[HSE06] CsBCl4 [P4_2/nmc]: calculated least direct gap = 6.76 eV, calculated band gap with spin-orbit coupling = 6.75 eV
[LDA] HfZrSe6 [Pm] (remark: doubtful: it includes the strain energy of another functional's geometry): formation energy = -1.06 eV per atom
[HSE06] Sn2BO3Br [P321]: calculated band gap = 3.34 eV
[r2SCAN+rVV10] Sr3P4 (010) on top of Ba3W2O9 (11-23): work of separation = 0.872 J/m², shortest distance across = 2.51 Å, interface dipole = 0.222 eV
[r2SCAN+rVV10] melt-quenched amorphous Sb0.25Se0.44S0.31 (remark: a learned potential made the glass; this method failed its lab check; its conductivities tend to be low): Allen-Feldman thermal conductivity at 300 K = 0.147 W/(m K), thermal diffusivity at 300 K = 0.109 mm²/s
[PET-OMAD-S (machine-learned potential)] nickel monoaluminide [Pmmn]: volume = 12.2 Å³ per atom [measured: NiAl (Pm-3m): volume 11.96 Å³/atom (diffraction)]
[r2SCAN] YAu4Ga2Al [R-3m]: plasma frequency = 5.50 eV, rms Fermi velocity = 8.09 ×10⁵ m/s, resistivity times mean free path = 13.9 ×10⁻¹⁶ Ω m², lowest plasma frequency = 4.60 eV, highest plasma frequency = 5.90 eV, resistivity times mean free path along best axis = 12.5 ×10⁻¹⁶ Ω m²
[BEEF-vdW] Hf2Co [I4/mcm]: lowest optical phonon at the zone centre (negative if imaginary) = 74.65 cm⁻¹
[r2SCAN] Ag6AsPS6 [R3], at 0.5 GPa: volume = 21.1 Å³ per atom
[r2SCAN with spin–orbit coupling] grumiplucite (Bi2HgS4): valence spin splitting = 0.00 meV, valence spin splitting coefficient α = 0.00 eV Å, conduction spin splitting = 0.00 meV, conduction spin splitting coefficient α = 0.00 eV Å
[r2SCAN with HSE06 band edges] NaCuTiS3 [Pnma], Ti on Cu's site, in the growth that favours it most: formation energy with Fermi level at valence band top (charge +1) = 0.08 eV
[r2SCAN with spin–orbit coupling] Cu2MgSnSe4 [I-42m], electrons (remark: The undoped crystal's own electrons and holes change the coefficient by 10 μV/K or more up to 10¹⁸ per cm³ at 600 K and up to 10¹⁹ at 900 K, and the second set's often at heavier doping and lower temperature too. Those values hang on the gap, and on giving electrons and holes the same relaxation time. r2SCAN usually makes a gap too narrow. HSE06 gives these bands a gap of 0.91 eV): highest power factor over relaxation time (with a coefficient of at least 100 microvolt per K, 300 K) = 0.88 ×10¹⁰ W/(m K² s), highest power factor over relaxation time (with a coefficient of at least 100 microvolt per K, 600 K) = 2.9 ×10¹⁰ W/(m K² s)
[mBJ] NaSrCdBi [F-43m] (remark: doubtful: the gap is so narrow that the bands may be inverted): mean electron effective mass = 0.18 electron masses
[r2SCAN] stannite-type CuZn2InSe4: highest mode slope = 5.6 cm-1/GPa, highest mode Gruneisen parameter = 1.60, least Gruneisen parameter of modes from 50 cm-1 = -1.3, bulk modulus = 63 GPa
[r2SCAN] Ba2ZrVS6 [Fm-3m]: states at the Fermi level = 0.28 per eV per atom
[r2SCAN with HSE06 band edges] Tb3CuSnS7 [P63], Cu on Tb's site: unpaired electrons outside 4f shells (charge 0) = 0.00, unpaired electrons outside 4f shells (charge -1) = 1, unpaired electrons outside 4f shells (charge -2) = 0.00, unpaired electrons outside 4f shells (charge -4) = 0.00
[PBEsol] cubic tantalum monocarbide, -0.8% biaxial strain in the (001) plane (remark: without LO-TO splitting): highest zone-center phonon frequency = 588 cm⁻¹
[r2SCAN+rVV10] iron (110)/diamond-structured carbon (001): spacing = 1.62 Å
[r2SCAN] ZrAl2Si [Cmcm]: unscreened plasma energy of free electrons = 3.54 eV, least unscreened plasma energy over polarisations = 3.09 eV, lowest plasmon = 16.98 eV, sunlight absorbed by an opaque piece = 38 %, daylight through a 10 nm film = 11 %, width of hyperbolic range = 0.00 eV
[LDA] LuZn2SbSO5 [P1]: calculated band gap = 1.25 eV
[r2SCAN] SrAgScSe3 [P2_1/m]: mean on site force constant (Ag) = 72 N/m, mean on site force constant (Sr) = 58 N/m, mean on site force constant (Sc) = 97 N/m, mean on site force constant (Se) = 92 N/m
[r2SCAN+U] NiSnO3 [R-3], at 300 K: median free path (heat carriers) = 110 nm, median speed (heat carriers) = 3.4 km/s, median lifetime (heat carriers) = 24 ps
[r2SCAN+rVV10] C2H14N2O6P2 [P2_1/c]: volume = 8.6 Å³ per atom [measured: volume 9.12 Å³/atom (293 K, diffraction)]
[r2SCAN+rVV10] La3AsTe2 [C2/m]: field gradient Vzz (As) = 0.58 ×10²¹ V/m², field gradient's asymmetry (As) = 0.39, quadrupole coupling size (As) = 4.37 MHz, highest NQR line (As) = 2.24 MHz
[r2SCAN] Cu2SeS [P-4m2]: formation energy = -0.24 eV per atom
[HSE06] Li4Ni3SnO8 [C2/m]: calculated band gap = 1.73 eV
[r2SCAN with spin–orbit coupling] pilsenite (Bi4Te3) (remark: The undoped crystal's own electrons and holes change the coefficient by 10 μV/K or more up to 10¹⁹ per cm³ at 300 K, up to 10²⁰ at 600 K and up to 10²⁰ at 900 K, and the second set's often at heavier doping and lower temperature too. Those values, of which some even have their sign reversed, hang on the overlap, and on giving electrons and holes the same relaxation time. r2SCAN can close a real gap): undoped Seebeck coefficient (300 K) = -92 μV/K, undoped Seebeck coefficient (600 K) = -73 μV/K, undoped Seebeck coefficient (900 K) = -54 μV/K
[r2SCAN+rVV10] Ba7SnBi2O2 (101) surface [I4/mmm], terminated by a half-occupied layer of BaO over Ba: mean surface energy = 0.69 J/m², mean tensile surface stress averaged over directions = 0.5 N/m
[r2SCAN with spin–orbit coupling] Zr(AsO4)F [C2/m], holes (remark: The holes are so heavy that they may hop rather than move in bands, which the calculation assumes): highest power factor over relaxation time (300 K) = 15 ×10¹⁰ W/(m K² s), highest power factor over relaxation time (600 K) = 17 ×10¹⁰ W/(m K² s), highest power factor over relaxation time (900 K) = 18 ×10¹⁰ W/(m K² s)
[r2SCAN] Ba4Pt9In13 [P-6m2]: electrons per atom (filled shells, Ba 5p) = 5.9, band centre from the Fermi level (filled shells, Ba 5p) = -13.48 eV, electrons per atom (filled shells, Pt 5d) = 9.1, band centre from the Fermi level (filled shells, Pt 5d) = -3.12 eV, electrons per atom (filled shells, In 5s) = 1.2, band centre from the Fermi level (filled shells, In 5s) = -5.66 eV
[r2SCAN] Pt2GaGe [Pmmn]: states at Fermi level with spin-orbit coupling = 0.33 per eV per atom
[PBEsol] barysilite-type Pb3Si2O7: formation energy = -2.04 eV per atom